Simulation summary

With DFT-r2SCAN, we obtain for Sn2Ta2O7 [Fd-3m, #227] a cell volume per atom of 13.7 A^3/atom. When Sn2Ta2O7 (Fd-3m) is measured, the volume is 13.08 Å³/atom (diffraction).
Calculations on TlY2GaS4 [R-3m] with DFT-HSE06 yield a cell volume per atom of 25.1 A^3/atom.
With DFT-r2SCAN, we obtain for B2 ScPt [Pm-3m, #221] a cell volume per atom of 17.7 A^3/atom. In experiments on it, the volume is 17.45 Å³/atom (diffraction).
Calculations on θ-tantalum nitride (+2.25% strain applied along the [1-100] axis) with DFT-PBE yield a cell volume per atom of 11.1 A^3/atom. Experiment gives unstrained TaN (P-6m2) a volume of 10.78 Å³/atom (diffraction).
With rev-vdW-DF2, we obtain for LuInSe2 [R-3m, #166] a cell volume per atom of 27.2 A^3/atom.
With DFT-r2SCAN, we obtain for Rb2NaGdCl6 [I4/m] a cell volume per atom of 30.1 A^3/atom.
With DFT-PBE, we obtain for MgZnTe2 [P63mc, #186] a cell volume per atom of 32.9 A^3/atom.
With r²SCAN+rVV10, we obtain for SrPbGeSe4 [Ama2, #40] a cell volume per atom of 28.3 A^3/atom.
Calculations on antifluorite magnesium germanide with PET-OMAD-S (machine-learned potential) yield a cell volume per atom of 21.4 A^3/atom.
Calculations on PtSiCSn [P3m1, #156] with rVV10 yield a cell volume per atom of 16.7 A^3/atom.
With DFT-r2SCAN, we obtain for magnesium metaphosphate (MgP2O6) [C2, #5] a cell volume per atom of 13.4 A^3/atom.
With rigid-ion Morse (force field), we obtain for α-lithium aluminum oxide [R-3m, #166] (+1.6% equibiaxial strain in (11-20)) a cell volume per atom of 8.1 A^3/atom. In experiments on unstrained LiAlO2 (P41212), the volume is 10.43 Å³/atom (345 K, diffraction).
With PBE0, we obtain for Y2Ti2O7 [P21] a cell volume per atom of 11.6 A^3/atom. As measured, Y2Ti2O7 (Fd-3m) has a volume of 11.70 Å³/atom (293 K, diffraction).
With PW91, we obtain for lithium borocarbide (LiBC) [P63/mmc, #194] (at 12 GPa) a cell volume per atom of 7.1 A^3/atom.
Calculations on ZnCdSn2O6 [R3, #146] with DFT-PBEsol yield a cell volume per atom of 12.1 A^3/atom.
Calculations on Cs2Te3 [Cmc21, #36] with DFT-r2SCAN yield a cell volume per atom of 47.0 A^3/atom.
Calculations on W2IrPt [Pmm2] with DFT-PBE yield a cell volume per atom of 15.3 A^3/atom.
Calculations on MnRh4Ga3 [Im-3m, #229] with DFT-PBE yield a cell volume per atom of 13.9 A^3/atom.
With DFT-r2SCAN, we obtain for Ba2LaNbO6 [P21/c, #14] a cell volume per atom of 16.2 A^3/atom. Experimentally, Ba2LaNbO6 (C2/m) has a volume of 16.10 Å³/atom (diffraction).
Calculations on SrOsO5 [P212121, #19] with r²SCAN+rVV10 yield a cell volume per atom of 13.1 A^3/atom.
Calculations on TlYS2 [R-3m, #166] with r²SCAN+rVV10 yield a cell volume per atom of 25.8 A^3/atom.
Calculations on Ca2WPN5 [P2, #3] with DFT-PBEsol yield a cell volume per atom of 14.8 A^3/atom.
With DFT (LDA), we obtain for In4P3Sb [P-43m, #215] a cell volume per atom of 26.7 A^3/atom.
Calculations on NaTiSe2 [R-3m, #166] with DFT (LDA) yield a cell volume per atom of 19.5 A^3/atom.
Calculations on KBH4 [R3m] (no spin) with DFT-r2SCAN yield a cell volume per atom of 13.7 A^3/atom. In the lab, KBH4 (P42/nmc) shows a volume of 12.01 Å³/atom (diffraction).
Calculations on tantalum phosphide (TaP) [Fdd2, #43] with DFT-PBEsol yield a cell volume per atom of 15.5 A^3/atom.
Calculations on calcium hexafluoroplumbate (CaPbF6) [Fm-3m, #225] with r²SCAN+rVV10 yield a cell volume per atom of 19.8 A^3/atom.
With r²SCAN+rVV10, we obtain for AgSbI4 [Imma, #74] a cell volume per atom of 37.0 A^3/atom.
Calculations on Li2In3 [Cmmm, #65] with DFT-r2SCAN yield a cell volume per atom of 21.3 A^3/atom.
With PET-OMat-S (machine-learned potential), we obtain for antifluorite rubidium sulfide (at 8 GPa) a cell volume per atom of 30.4 A^3/atom. When Rb2S (Fm-3m) at ambient pressure is measured, the volume is 37.31 Å³/atom (diffraction).
With DFT-PBEsol, we obtain for zinc-blende AlP [F-43m] (-2% biaxial strain in the (001) plane) a cell volume per atom of 20.0 A^3/atom.
Calculations on AlZr3S6 [P321, #150] with r²SCAN+rVV10 yield a cell volume per atom of 20.9 A^3/atom.